Task: estimate the r2SCAN+rVV10 result for AlTlFr2Cl6 (Fm-3m, no. 225).
Answer: theoretical band gap 4.19 eV

Q: What does HSE06 hybrid DFT give for Ca2MgP2 (Cmc21)?
A: The theoretical band gap is 2.13 eV.

Task: estimate the HSE06 hybrid DFT result for CrBi2Tl3Te6 (C2/m, no. 12).
Answer: theoretical band gap 0.09 eV

Task: estimate the GGA-PBEsol result for InSbO4 (F-43m, no. 216).
Answer: theoretical band gap 1.66 eV

Task: estimate the HSE06 hybrid DFT result for BaSiN2 (Pnma, no. 62).
Answer: theoretical band gap 3.01 eV
In experiments on BaSiN2 (Cmce), the band gap is 4.1 eV (powder, diffuse reflectance).

Q: What does GGA-PBEsol give for CdHgZn6Te8 (Cm)?
A: The theoretical band gap is 0.63 eV.

Q: What does HSE06 hybrid DFT give for ordered Hf0.75Zr0.25S2 (R-3m, no. 166)?
A: The theoretical band gap is 1.70 eV.

Task: estimate the HSE12s result for B-type Sc2O3 (C2/m) (at 3 GPa).
Answer: theoretical band gap 5.66 eV
Experiment gives Sc2O3 (Ia-3) at ambient pressure a band gap of 6.0 eV (approximate).

Task: estimate the r2SCAN meta-GGA result for Pt9Pd2Fe (P4/mmm, no. 123).
Answer: theoretical band gap 0.00 eV

Q: What does HSE06 hybrid DFT give for TaLaN3 (C2/m, no. 12)?
A: The theoretical band gap is 0.00 eV.

Q: What does evGW0@r2SCAN give for LaSeO3F (P-1, no. 2) (-4.5% [001] uniaxial strain, lateral dimensions fixed)?
A: The theoretical band gap is 7.18 eV.

Task: estimate the r2SCAN meta-GGA result for AgCuCa3 (P21/m, no. 11).
Answer: theoretical band gap 0.00 eV

Q: What does r2SCAN meta-GGA give for OsCs4O6 (R-3c, no. 167)?
A: The theoretical band gap is 1.90 eV.

Task: estimate the HSE06 hybrid DFT result for InAu3Sc2 (P-3m1, no. 164).
Answer: theoretical band gap 0.00 eV

Task: estimate the HSE06 hybrid DFT result for NiHfSi4 (R-3m, no. 166) (using the TiNiSi4 cell parameters).
Answer: theoretical band gap 0.00 eV

Task: estimate the HSE06 hybrid DFT result for Pb2UO10P2 (P-1, no. 2).
Answer: theoretical band gap 3.60 eV